First-principles data

- YOBr (R-3m, no. 166), same cell size and shape as YOCl: HSE06+D3 calculated Eg (direct) 5.524 eV, G_VRH 31.25 GPa, VRH Young's modulus 81.50 GPa, elastic stiffness coefficient c11 147.3 GPa, elastic stiffness coefficient c12 58.50 GPa, elastic stiffness coefficient c13 35.68 GPa
- ThPdAl (P-62m, no. 189): DFT-r2SCAN magnitude of the Al quadrupole coupling constant 2.79 MHz, highest zero-field quadrupole resonance frequency of the Al nuclei 0.764 MHz
- Ca2Co (I4/mmm, no. 139): DFT-r2SCAN R(450 nm) 55 %, R(550 nm) 48 %, R(633 nm) 54 %, R(650 nm) 55 %
- full-Heusler Fe2TiSn: DFT-r2SCAN plasma frequency 2.69 eV, RMS Fermi velocity 2.73 ×10⁵ m/s, figure of merit ρ0λ 20.4 ×10⁻¹⁶ Ω m²
- WTe2/PtTe2 vdW heterojunction: r2SCAN+rVV10 with HSE06 band edges (remark: this method failed a lab check: barrier for holes) VBO (PtTe2 relative to WTe2) 0.266 eV
- YRh3Al2 (P6/mmm, no. 191): DFT-HSE06 calculated band gap 0.00 eV
- Sc3Ru3AlGe2 (P-62m): DFT-r2SCAN elastic stiffness C11 280 GPa, elastic stiffness C12 114 GPa, elastic stiffness C13 101 GPa, elastic stiffness C33 220 GPa, elastic stiffness C44 103 GPa
- C15H14F2N2Si (P-1, no. 2): r2SCAN+rVV10 electron effective mass m* 11.00 m_0
- MgTiPd4Zn2 (P4/mmm, no. 123): DFT-r2SCAN Im ε_inter at ħω = 0.5 eV 48, Im ε_inter at ħω = 0.75 eV 31, Im ε_inter at ħω = 1 eV 23, Im ε_inter at ħω = 1.25 eV 18, Im ε_inter at ħω = 1.5 eV 18, Im ε_inter at ħω = 2 eV 22
- Sc2N (R-3m, no. 166): r2SCAN, with independent particles imaginary part of the film's refractive index at 365 nm 1.26, optical constant n of the film at a wavelength of 365 nm 1.99
- BeCd2O3 (Imm2, no. 44): DFT-PBEsol calculated Eg (direct) 0.452 eV
- RbScSiO4 (P21/m): DFT-r2SCAN mean atoms-in-molecules (AIM) basin volume for Rb 26.5 Å3, mean atoms-in-molecules (AIM) basin volume for Sc 8.9 Å3, mean atoms-in-molecules (AIM) basin volume for Si 2.8 Å3, mean atoms-in-molecules (AIM) basin volume for O 16.4 Å3
- ferroelectric RbH2PO4 (Fdd2), at 300 K: DFT-r2SCAN phononic part of the thermal conductivity 1.7 W/mK, monoisotopic lattice thermal conductivity 1.7 W/mK, κ_lat (grain size 100 nm) 1.5 W/mK, lattice contribution to the thermal diffusivity 0.98 mm²/s, volumetric heat capacity at constant volume 1.72 MJ/(m³ K), heat-capacity-weighted anharmonic linewidth (% of frequency) 4.4
- tetragonal NbTe4 (100) grown on cubic Fe (110): r2SCAN+rVV10 interface separation energy 1.80 J/m², shortest interatomic distance across the interface 2.51 Å, work function of NbTe4 minus that of Fe -0.16 eV
- C14H26CdN2O12 (P-1, no. 2): r2SCAN+rVV10 number of 2p electrons per nitrogen atom in filled states 3.6, band center ε_2p − E_VBM of occupied N states -3.82 eV, number of 1s electrons per hydrogen atom in filled states 0.5, band center ε_1s − E_VBM of occupied H states -5.92 eV, number of 4d electrons per cadmium atom in filled states 10, band center ε_4d − E_VBM of occupied Cd states -5.59 eV
- Sr3PbS4 (P4/mmm, no. 123): evGW0@r2SCAN calculated Eg (direct) 2.255 eV
- Zr2Ag3(0 0 1) surface (P4/nmm, no. 129): r2SCAN+rVV10 WF 4.47 eV
- amorphous Si31Te69: DFT-r2SCAN (remark: a learned potential made the glass) εs 10.787
- NaLa2TaO6 (P21/c, no. 14), ε_biax = -2.4% in the (010) plane, all other strains zero: DFT-r2SCAN minimum optical phonon frequency ω_min at the Γ point (imaginary modes negative) 69.20 1/cm, average high-frequency dielectric constant 4.261, direction-averaged n(0) 2.064
- 2H-WSe2, +1.5% [11-20]/[0001] shear strain: rVV10 minimum optical phonon frequency ω_min at the Γ point (imaginary modes negative) 20.47 1/cm, orientation-averaged phonon thermal conductivity at 300 K 30.22 W/mK, κph(300 K) perpendicular to the c axis 44.15 W/mK, κL along the c axis at 300 K 2.365 W/mK, mean phonon thermal conductivity κph at 300 K, excluding phonon-isotope scattering 32.31 W/mK; vs measured: unstrained WSe2 (P63/mmc): thermal conductivity 40 W/(m K) (in the basal plane, 295 K, time-domain thermoreflectance), thermal conductivity 2.45 W/(m K) (along c, 295 K, time-domain thermoreflectance)
- TaIr (Cmcm, no. 63): DFT-PBEsol heat of formation -0.56 eV per atom
- Fe2OF4 (P21/c, no. 14): r2SCAN+U calculated density 4.08 g/cm³, energy above the lowest-energy combination of other phases 36 meV atom⁻¹
- MoWRu6Ge8 (R3, no. 146): DFT-PBEsol mean density of states in a window of roughly ±0.4 eV centred on EF 0.606 states/eV per atom, mixing energy relative to WRu3Ge4 and MoRu3Ge4 in the R3 structure -2.087 meV atom⁻¹
- Nb2WSi4Ge2 (C2, no. 5): DFT-PBEsol mean density of states in a window of roughly ±0.4 eV centred on EF 0.325 states/eV per atom, G_VRH 144.1 GPa, VRH Young's modulus 345.1 GPa, highest zone-center phonon frequency of the computed cell 413.4 1/cm, mixing energy relative to Nb2WSi6 and Nb2WGe6 in the C222 structure 17.36 meV atom⁻¹, polycrystalline Poisson's ratio ν (Hill average) 0.198